{"compound": "Al3 Ir4 Zn1", "space_group": "Im-3m, cubic", "method": "r2SCAN", "phonon-limited resistivity at 300 K along the best direction in r2SCAN [μΩ cm]": 2.27, "ratio of the highest to the lowest resistivity by direction in r2SCAN": 1, "phonon-limited resistivity at 77 K by Ziman's formula in r2SCAN [μΩ cm]": 0.32, "rise of the phonon-limited resistivity with temperature at 300 K in r2SCAN [% per K]": 0.381, "Drude lifetime of the electrons at 300 K in r2SCAN [fs]": 65.5, "plasma energy in r2SCAN [eV]": 5.74}
{"compound": "B1 N1", "space_group": "Fm-3m, cubic", "method": "r2SCAN", "volume [Å³ per atom]": 5, "lab value": "B1 N1 (F-43m): volume 5.91 Å³/atom (diffraction)"}